## diamond-cubic C, zirconium diffusing interstitially, q=0
RPA+ on HSE06's orbitals results
remark: r2SCAN's barrier changed by +0.37 eV from the smaller supercell to the larger, so it may not be converged in the cell's size; r2SCAN's value in the smaller cell, where this and the later corrections are taken, differs from the larger cell's by 0.34 eV
migration energy for three-dimensional diffusion: 3.26 eV

## orthorhombic ordered MgSe<sub>0.8</sub>S<sub>0.2</sub> in #71, substitutional terbium impurity at the magnesium site (TbMg), 4i site at (0, 0, 0.41)
HSE results
remark: 4f levels left out
E(0/+1) - E<sub>VBM</sub>: 2.68 eV
E<sub>CBM</sub> - E(0/+1): 0.01 eV

## amorphous O<sub>71.43</sub>Ta<sub>28.57</sub>, substitutional selenium impurity at the tantalum site (SeTa), site-to-site average
r²SCAN results
remark: the same calculation in HSE06 failed its lab check; a learned potential made the glass
E(0/+1) - E<sub>VBM</sub>: 1.83 eV
E(-1/0) - E<sub>VBM</sub>: 0.70 eV
E(-1/+1) - E<sub>VBM</sub>: 1.27 eV

## tetragonal TaNi<sub>3</sub>Ir<sub>4</sub> in #139
r²SCAN results
mean atomic volume: 13 A^3/atom

## monoclinic Ta<sub>12</sub>NbO<sub>33</sub> in #5
r²SCAN results
net spin moment: 0.0 Bohr magnetons per atom

## trigonal Zn<sub>4</sub>Ga<sub>2</sub>Al<sub>3</sub> in #156
r²SCAN results
absorption cross section per unit volume of a small sphere in water from 400 to 700 nm: 2.1 μm²/μm³
absorption cross section per unit volume of a small sphere in water from 700 to 1350 nm: 0.52 μm²/μm³

## monoclinic La<sub>4</sub>SnBiTe<sub>2</sub> in #10
r²SCAN+rVV10 results
imaginary part of the dielectric constant due to interband transitions at 0.5 eV: 0.98
imaginary part of the dielectric constant due to interband transitions at 0.75 eV: 1.1
imaginary part of the dielectric constant due to interband transitions at 1 eV: 3.9
imaginary part of the dielectric constant due to interband transitions at 1.25 eV: 8.0
imaginary part of the dielectric constant due to interband transitions at 1.5 eV: 8.6
imaginary part of the dielectric constant due to interband transitions at 2 eV: 8.9

## triclinic Y<sub>3</sub>SbO<sub>7</sub> in #2, 600 K
r²SCAN results
ω at 50% κ<sub>ph</sub> accumulation (100 nm grains): 71 cm-1
ω at 90% κ<sub>ph</sub> accumulation (100 nm grains): 393 cm-1

## scheelite-type NH4ReO4 in I41/a
r²SCAN+rVV10 results
conduction-band density-of-states effective mass: 3.7 m_0
effective conduction band density of states (300 K): 1.8e+20 per cm³
splitting between the lowest and second-lowest conduction bands: 0.07 eV
effective mass of holes: 11 m_0
m<sub>dh</sub>*: 20 m_0
effective density of states at the valence band edge at 300 K: 2.2e+21 per cm³

## tetragonal ordered ZrSiTe<sub>0.5</sub>Se<sub>0.5</sub> in #99, (110) biaxial strain, ε = +1%
PET-OMAD-S (machine-learned potential) results
mean atomic volume: 20 A^3/atom

## triclinic YPd<sub>4</sub>Au<sub>7</sub> in #2
r²SCAN results
shortest Pd–Au bond length: 2.82 Å
shortest Au–Au distance: 2.84 Å
shortest Y–Pd bond length: 2.87 Å

## hexagonal AuSn(10-10)/monoclinic As<sub>2</sub>S<sub>3</sub>(010) junction
r²SCAN+rVV10 results
d<sub>min</sub> (film–substrate): 3.13 Å
interface dipole potential step ΔV: -0.05 eV

## hexagonal LiAgTe in #187
LDA results
min. optical phonon freq. at Γ (imag. as negative): -39.41 cm-1

## orthorhombic Tl<sub>2</sub>BaI<sub>4</sub> in #65
r²SCAN+rVV10 results
average atomic basin volume of thallium from Bader analysis: 33.5 Å3
average atomic basin volume of barium from Bader analysis: 29.7 Å3
average atomic basin volume of iodine from Bader analysis: 55.4 Å3

## tetragonal MnAu<sub>4</sub>(110) in #87
r²SCAN results
γ<sub>surf</sub>: 1.2 J m⁻²

## HfTiGe in I4/mmm
r²SCAN results
net spin moment: 0.0 Bohr magnetons per atom

## orthorhombic ordered Ta<sub>0.75</sub>Nb<sub>0.25</sub>P in #44, neutral niobium vacancy (VNb), supercell of 32 atoms
rMS-RPBEl results
average DOS within approximately ±0.4 eV of the Fermi level: 0.356 states/eV per atom

## wolframite-type MgWO<sub>4</sub> in #13, substitutional fluorine impurity at the oxygen site (FO), 4g (0.28, 0.39, 0.06)
r²SCAN with HSE06 band edges results
remark: further charges may be stable
unpaired-electron count n<sub>unp</sub> at a net charge of +1: 0.00
unpaired-electron count n<sub>unp</sub> at a net charge of 0: 1

## rhombohedral Y<sub>2</sub>PSe in #166
r²SCAN results
phonon cutoff energy: 40 meV

## orthorhombic Sc<sub>2</sub>Ni<sub>4</sub>Ga<sub>3</sub> in #64
r²SCAN results
shortest Ni–Ga bond length: 2.37 Å
shortest Sc–Ni bond length: 2.71 Å

## HgCdO2 in R-3m, (01-12) surface, ending in O over HgCd, from the bulk band edges
r²SCAN results
VBM depth below vacuum: 5.6 eV

## HfTiAsP in P-3m1
r²SCAN results
Ti quadrupolar coupling constant C<sub>Q</sub> (absolute value): 8.93 MHz
highest-frequency Ti NQR line: 1.91 MHz
V<sub>zz</sub>(As): -0.66 ×10²¹ V/m²
η<sub>Q</sub>(As): 0.00
As quadrupolar coupling constant C<sub>Q</sub> (absolute value): 4.98 MHz
highest-frequency As NQR line: 2.49 MHz

## hexagonal NaNbO<sub>2</sub> in #194
r²SCAN results
mass per unit volume: 5.65 g/cc
decomposition energy (negative if stable): -90 meV per atom
E<sub>coh</sub> per atom: 5.76 eV atom⁻¹

## triclinic CsPH<sub>2</sub>Cl<sub>8</sub> in #2
r²SCAN+rVV10 shifted to the HSE06 gap results
refractive index at 589 nm for light polarized at 39° to a: 1.75
n (λ = 589 nm, E at 26° to b): 1.76
n at 589 nm along the indicatrix axis 26° from the crystallographic c axis: 1.81

## NiAu4Ag in P4/mmm, (101) surface, 11.1 Å film
GGA-PBEsol results
electron work function: 5.1 eV

## KTbHgBr6 in P-31c
r²SCAN+rVV10 results
conduction-band effective mass: 1.10 m_0

## orthorhombic Ba<sub>3</sub>AlAs<sub>3</sub> in #64
r²SCAN+rVV10 results
formation enthalpy: -1.3 eV atom⁻¹

## Sc2CoNiGa in Imm2
r²SCAN results
DOS(E<sub>F</sub>): 0.62 per eV per atom

## ceria (CeO2) in Fm-3m, +1% biaxial strain in the (111) plane
PET-OMat-S+D3(BJ) (machine-learned potential) results
mean atomic volume: 13 A^3/atom
observed: unstrained CeO2 (Fm-3m): volume 13.20 Å³/atom (diffraction)

## monoclinic Fe<sub>9</sub>Ge(010) in #12, 6.0 Å thick layer
HSE12s results
electron work function: 4.4 eV

## tetragonal Fe<sub>4</sub>Co<sub>3</sub>PtNi<sub>2</sub> in #99
EAM (force field) results
elastic stiffness constant C<sub>44</sub>: 119.8 GPa
Poisson's ratio (Voigt–Reuss–Hill average): 0.346
longitudinal sound speed in the polycrystalline material: 5.075 km s⁻¹
transverse wave speed c<sub>T</sub> in a polycrystalline solid: 2.464 km s⁻¹
elastic-constant Debye temperature T<sub>D</sub>: 365.5 K

## cubic Li<sub>4</sub>Ge in #198
r²SCAN results
conduction-band density-of-states effective mass: 1.2 m_0
effective conduction band density of states (300 K): 3.5e+19 per cm³
splitting between the lowest and second-lowest conduction bands: 0.06 eV
effective mass of holes: 0.57 m_0
m<sub>dh</sub>*: 4.2 m_0
effective density of states at the valence band edge at 300 K: 2.2e+20 per cm³